Computed values

Crystal	Symmetry	Case	Method	Volume [Å³/atom]	experimental value
RbIrF₇	R3	-	r2SCAN	16.6	-
Sc₆Rh₁₆Si₇	Fm3̄m	-	r2SCAN	14.7	-
RuSe2	Pnnm	-	PBEsol	18.0	RuSe2 (Pa-3): volume 17.42 Å³/atom (diffraction)
calcite-type CdCO₃	-	-0.75% uniaxial strain along [0001]	PET-OMAD-S (machine-learned potential)	11.4	unstrained CdCO3 (R-3c): volume 11.39 Å³/atom (diffraction)
wurtzite AlN	P63mc	at 4.5 GPa	PET-OMAD-S (machine-learned potential)	10.2	AlN (P63mc) at ambient pressure: volume 10.43 Å³/atom (diffraction)
NaLaS2	R-3m	-	revTPSS	25.5	-
LuYFe3Co	R3m	-	r2SCAN	15.9	-
γ-TiCu	P4/nmm	-	EAM (force field)	14.8	volume 14.22 Å³/atom (diffraction)
V₃Re₂Os₂Al	R3̄m	-	r2SCAN	13.7	-
Mg4S9	P1	-	r2SCAN	20.8	-
AuAlTe2	I-42d	-	r2SCAN	30.0	-
Th4PdZn	I422	-	r2SCAN	26.6	-
K2Ag2F9	C2/m	-	r2SCAN+rVV10	15.1	-
Cu(OH)F	P2₁/c	-	PBE0	9.9	volume 9.87 Å³/atom (diffraction)
KCoAs	P4/nmm	-	r2SCAN	27.0	-
Cd₄HgSSe₄	R3m	-	PBEsol	27.7	-
CoMoSi₄	P4/mmm	-	MACE-MPA-0 (machine-learned potential)	12.5	-
galena (PbS)	Fm3̄m	at 3 GPa	PET-OMAD-S (machine-learned potential)	24.5	PbS (Fm-3m) at ambient pressure: volume 25.86 Å³/atom (120 K, diffraction)
Re₃As	Pm3̄n	no spin	PBE	15.2	-
NbSbHS₂	P6̄m2	-	vdW-DF-cx	18.5	-
Rb2SeCl6	Fm-3m	-	PBE	30.6	volume 27.59 Å³/atom (diffraction)
RbNaBr₂	R3̄m	-	r2SCAN	33.3	-
HfTi₂C₃	I4/mmm	-	SevenNet-l3i5 (machine-learned potential)	11.1	-
CmH₂	Fm3̄m	-	r2SCAN	12.8	-
Al2PAs	P-4m2	+1% biaxial strain in the (001) plane	PET-MAD-S 1.6 (machine-learned potential)	21.9	-
K₃OsO₆	P2₁	-	r2SCAN	16.6	-
AlB2-type YB2	P6/mmm	-	PET-OMAD-S (machine-learned potential)	11.8	volume 12.12 Å³/atom (diffraction)
KLaHf2O6	Fm-3m	-	PBE	14.2	-
Tl2VO2F3	Cm	-	r2SCAN	18.8	-
NaTl-type NaIn	-	-	r2SCAN	24.5	volume 24.63 Å³/atom (diffraction)
LaPdGe	C2/m	-	r2SCAN	23.1	-
AgSbSe2	R-3m	-	HSEsol	22.9	-